Calculations on SrRu2O6 (space group P-31m) with harmonic phonons in HSE06 (as a correction to r2SCAN's, with PBEsol+U's Born charges) yield a vibrational entropy at 298 K by HSE06 of 173.7 J/(mol K), a harmonic heat capacity at 298 K by HSE06 of 168.3 J/(mol K), a ratio of the lowest phonon gap's upper edge to its lower (1 if there is no gap) by HSE06 of 1.06, a highest phonon at Γ without the LO shift by HSE06 of 693 cm⁻¹, a most imaginary phonon (negative, or 0 if there is none) by HSE06 of 0 cm⁻¹ and a lowest optical phonon at Γ (negative if imaginary) by HSE06 of 122 cm⁻¹. Experimentally, it has a highest zone-centre phonon of 632.5 cm⁻¹ (layered hexagonal, Ru honeycomb, powder, 300 K, polarized Raman).
With r2SCAN meta-GGA, we obtain for yttrium scandium arsenide (Y2ScAs3) (space group P-3m1, trigonal) an energy above hull of 15 meV/atom, a cohesive energy of 5.21 eV/atom, a states at Fermi level of 0.09 per eV per atom, an unenhanced Sommerfeld coefficient of 1.26 mJ/(mol K²) and a density of 5.32 g/cm³.
Calculations on Na4Bi3MnS8 (space group R-3m) with r2SCAN meta-GGA yield an energy above hull of 48 meV/atom, a cohesive energy of 3.27 eV/atom, a states at Fermi level of 0.23 per eV per atom, an unenhanced Sommerfeld coefficient of 8.8 mJ/(mol K²), a density of 4.71 g/cm³ and a formation energy with spin-orbit coupling of -0.829 eV/atom.
Calculations on the (111) surface of Co3Ni intermetallic (space group Pm-3m, cubic) (6.0 Å slab) with PBEsol+DMFT yield an electronic heat capacity coefficient γ of 105.92 mJ/(mol K²).
With r2SCAN+rVV10, we obtain for yttrium tungsten telluride (Y6WTe2) (space group P-62m, hexagonal) an energy above hull of 108 meV/atom, a cohesive energy of 5.00 eV/atom, a states at Fermi level of 0.80 per eV per atom, an unenhanced Sommerfeld coefficient of 17.01 mJ/(mol K²), a density of 6.48 g/cm³ and a formation energy with spin-orbit coupling of -0.601 eV/atom.
With r2SCAN meta-GGA, we obtain for bulk Ag2Ga a volume change on forming from the elements of -6.49 %, a heat of formation of -3.12 kJ/mol and an energy above competing phases of -3.0 kJ/mol.
With r2SCAN meta-GGA, we obtain for strontium peroxide (SrO2) (space group C2/c, monoclinic) a vibrational entropy (50 K) of 5.1 J/(mol K), a vibrational entropy (100 K) of 20.4 J/(mol K), a vibrational entropy (200 K) of 51.3 J/(mol K), a vibrational entropy (298 K) of 74.7 J/(mol K), a vibrational entropy (600 K) of 121.5 J/(mol K) and a vibrational entropy (1000 K) of 158.4 J/(mol K). Experimentally, SrO2 (I4/mmm) has a standard entropy of 59 J/(mol K) (298 K).
With PBEsol+DMFT, we obtain for Co2Ni3Pt3Al4 intermetallic (space group Pm, monoclinic) (under 15 GPa) an electronic heat capacity coefficient γ of 33.91 mJ/(mol K²).
With GGA-PBEsol, we obtain for calcium metatantalate (CaTa2O6) (space group C2/m, monoclinic) a mean electronic relative permittivity of 4.028, a mean linear thermal expansion coefficient at 300 K of 4.858 10⁻⁶/K, a mean Grüneisen parameter at 300 K of 0.629, a heat capacity at constant pressure at 300 K of 171.27 J/(mol K), an entropy at 298.15 K of 185.67 J/(mol K) and a long-wavelength refractive index (mean over directions) of 2.007.
With r2SCAN meta-GGA, we obtain for La4CoPt3 (space group Pmm2) an energy above hull of 75 meV/atom, a cohesive energy of 5.60 eV/atom, a states at Fermi level of 0.67 per eV per atom, an unenhanced Sommerfeld coefficient of 12.64 mJ/(mol K²), a density of 10.06 g/cm³ and a formation energy with spin-orbit coupling of -0.883 eV/atom.
Calculations on gadolinium tantalum carbide (GdTaC2) (space group R-3m, rhombohedral) with r2SCAN meta-GGA yield an energy above hull of 0.0 meV/atom, a cohesive energy of 7.34 eV/atom, a states at Fermi level of 0.15 per eV per atom, an unenhanced Sommerfeld coefficient of 1.40 mJ/(mol K²), a density of 11.24 g/cm³ and a formation energy with spin-orbit coupling of -0.543 eV/atom.
Calculations on La2Ir4InAs3 (space group P-4m2) with r2SCAN meta-GGA yield an energy above hull of 78 meV/atom, a cohesive energy of 5.52 eV/atom, a states at Fermi level of 0.49 per eV per atom, an unenhanced Sommerfeld coefficient of 11.6 mJ/(mol K²), a density of 11.92 g/cm³ and a formation energy with spin-orbit coupling of -0.768 eV/atom.
With r2SCAN meta-GGA, we obtain for Y5Ag4In intermetallic (space group P4/mmm, tetragonal) an energy above hull of 7 meV/atom, a cohesive energy of 3.83 eV/atom, a states at Fermi level of 0.67 per eV per atom, an unenhanced Sommerfeld coefficient of 15.9 mJ/(mol K²) and a density of 6.75 g/cm³.
With PBEsol+DMFT, we obtain for V5MnNi4 intermetallic (space group P4/mmm, tetragonal) an electronic heat capacity coefficient γ of 53.38 mJ/(mol K²).
Calculations on Co7O2(AsO6)(AsO4) (space group Imma) with r2SCAN+U yield a vibrational entropy (50 K) of 17 J/(mol K), a vibrational entropy (100 K) of 84 J/(mol K), a vibrational entropy (200 K) of 246 J/(mol K), a vibrational entropy (298 K) of 388 J/(mol K), a vibrational entropy (600 K) of 704 J/(mol K) and a vibrational entropy (1000 K) of 958 J/(mol K).
With r2SCAN+U, we obtain for NiV(PO4)2 (space group P2_1/m, monoclinic) an isochoric heat capacity (50 K) of 18 J/(mol K), an isochoric heat capacity (100 K) of 67 J/(mol K), an isochoric heat capacity (200 K) of 145 J/(mol K), an isochoric heat capacity (298 K) of 193 J/(mol K), an isochoric heat capacity (600 K) of 258 J/(mol K) and an isochoric heat capacity (1000 K) of 282 J/(mol K).
Calculations on FeSn2 with 4 of 8 Fe atoms replaced by Au and 8 of 16 Sn atoms by Pb with r2SCAN meta-GGA (remark: it fails the test of stability) yield a volume change on forming from the elements of -5.32 %, a heat of formation of 0.0830 eV/atom and an energy above competing phases of 0.17 eV/atom.
With r2SCAN meta-GGA, we obtain for BaAu2GaSn intermetallic (space group I-4m2, tetragonal) an energy above hull of 43 meV/atom, a cohesive energy of 3.59 eV/atom, a states at Fermi level of 0.46 per eV per atom, an unenhanced Sommerfeld coefficient of 5.45 mJ/(mol K²), a density of 9.61 g/cm³ and a formation energy with spin-orbit coupling of -0.604 eV/atom.
With GGA-PBEsol, we obtain for AgBiTe2 (space group R-3m) a lowest optical phonon at the zone centre (negative if imaginary) of 62.21 cm⁻¹, a mean linear thermal expansion coefficient at 300 K of 18.47 10⁻⁶/K, a mean Grüneisen parameter at 300 K of 2.238, a heat capacity at constant pressure at 300 K of 102.76 J/(mol K) and an entropy at 298.15 K of 206.84 J/(mol K). Measurements on AgBiTe2 (phase not stated) find a linear thermal expansion coefficient of 20 10⁻⁶/K (above 120 C, intermediate phase).
With r2SCAN meta-GGA, we obtain for Y3Cu5Al6 intermetallic (space group Pmmn, orthorhombic) an energy above hull of 43 meV/atom, a cohesive energy of 4.26 eV/atom, a states at Fermi level of 0.36 per eV per atom, an unenhanced Sommerfeld coefficient of 11.8 mJ/(mol K²) and a density of 5.18 g/cm³.
With r2SCAN meta-GGA, we obtain for Ba3Ge2B6O16 (space group P-1, triclinic) a vibrational entropy (50 K) of 40 J/(mol K), a vibrational entropy (100 K) of 124 J/(mol K), a vibrational entropy (200 K) of 289 J/(mol K), a vibrational entropy (298 K) of 432 J/(mol K), a vibrational entropy (600 K) of 778 J/(mol K) and a vibrational entropy (1000 K) of 1085 J/(mol K).
Calculations on SbPoCl (space group P6_3mc, hexagonal) with r2SCAN+rVV10 yield an isochoric heat capacity (50 K) of 42.0 J/(mol K), an isochoric heat capacity (100 K) of 63.0 J/(mol K), an isochoric heat capacity (200 K) of 71.4 J/(mol K), an isochoric heat capacity (298 K) of 73.2 J/(mol K), an isochoric heat capacity (600 K) of 74.4 J/(mol K) and an isochoric heat capacity (1000 K) of 74.7 J/(mol K).
Calculations on hafnium vanadium carbide (Hf2V2C3) (space group I4/mmm, tetragonal) with PBEsol+DMFT yield an electronic heat capacity coefficient γ of 21.315 mJ/(mol K²).
With r2SCAN+rVV10, we obtain for TlCuSbSe3 (space group P2_1/m, monoclinic) an energy above hull of 28 meV/atom, a cohesive energy of 3.19 eV/atom, a states at Fermi level of 0.40 per eV per atom, an unenhanced Sommerfeld coefficient of 5.64 mJ/(mol K²), a density of 6.75 g/cm³ and a formation energy with spin-orbit coupling of -0.269 eV/atom.
With r2SCAN meta-GGA, we obtain for CuZn2Ga intermetallic (space group Pmmn, orthorhombic) an energy above hull of 80 meV/atom, a cohesive energy of 2.43 eV/atom, a states at Fermi level of 0.22 per eV per atom, an unenhanced Sommerfeld coefficient of 2.04 mJ/(mol K²) and a density of 7.85 g/cm³.
Calculations on scandium telluride (Sc2Te) (space group Pnma, orthorhombic) with r2SCAN, harmonic yield a vibrational entropy at 298 K by r2SCAN of 102.9 J/(mol K), a highest phonon at Γ without the LO shift by r2SCAN of 246 cm⁻¹, a most imaginary phonon (negative, or 0 if there is none) by r2SCAN of 0 cm⁻¹, a lowest optical phonon at Γ (negative if imaginary) by r2SCAN of 42 cm⁻¹, a mean phonon frequency by r2SCAN of 159 cm⁻¹ and a zero-point energy by r2SCAN of 29.5 meV per atom.
Calculations on ordered Zr0.5Ti0.5Pd (space group P4/mmm, tetragonal) with PBEsol+DMFT yield an electronic heat capacity coefficient γ of 4.340 mJ/(mol K²).
With PBEsol+DMFT, we obtain for nickel sulfide (Ni3S) (space group C2/m, monoclinic) (+5.4% [010]/[100] shear strain) an electronic heat capacity coefficient γ of 15.128 mJ/(mol K²).
With r2SCAN+rVV10, we obtain for ordered Zr0.5Ti0.5S2 (space group P2/m, monoclinic) an isochoric heat capacity (50 K) of 13.8 J/(mol K), an isochoric heat capacity (100 K) of 35.7 J/(mol K), an isochoric heat capacity (200 K) of 59.4 J/(mol K), an isochoric heat capacity (298 K) of 67.2 J/(mol K), an isochoric heat capacity (600 K) of 72.9 J/(mol K) and an isochoric heat capacity (1000 K) of 74.1 J/(mol K).
Calculations on WMoGe2Si2 (space group Amm2) with PBEsol+DMFT yield an electronic heat capacity coefficient γ of 1.404 mJ/(mol K²).
With r2SCAN meta-GGA, we obtain for CSi9 (space group Imm2, orthorhombic) a lowest optical phonon at the zone centre (negative if imaginary) of 129.3 cm⁻¹, a mean linear thermal expansion coefficient at 300 K of 2.796 10⁻⁶/K, a mean Grüneisen parameter at 300 K of 0.505, a heat capacity at constant pressure at 300 K of 190.3 J/(mol K) and an entropy at 298.15 K of 174.1 J/(mol K).
Calculations on ErFe2B2 (space group I4/mmm) with r2SCAN meta-GGA yield a vibrational entropy (50 K) of 7.5 J/(mol K), a vibrational entropy (100 K) of 27.0 J/(mol K), a vibrational entropy (200 K) of 71.0 J/(mol K), a vibrational entropy (298 K) of 108.0 J/(mol K), a vibrational entropy (600 K) of 185.5 J/(mol K) and a vibrational entropy (1000 K) of 247.0 J/(mol K).